First-principles data

We ran SevenNet-l3i5 (machine-learned potential) on Mg3GaO [Pm-3m, cubic] and found that its formation energy from the elements is -1.03 eV/atom. When MnFeIr2 [P4/mmm] is calculated with DFT (r2SCAN), the real dielectric function ε_1(633 nm) is 15 and the imaginary part of the relative permittivity at 633 nm is 49. When Tb4YN3 [R-3m, rhombohedral] is calculated with DFT (r2SCAN), the formation energy from the elements is -1.42 eV/atom. When Cu2(PO4)(OH) (Pnnm) is measured, the band gap is 3.2 eV (powder). When Cu2(PO4)(OH) [P21/c] is calculated with hybrid DFT (HSE06), the computed bandgap energy is 3.83 eV.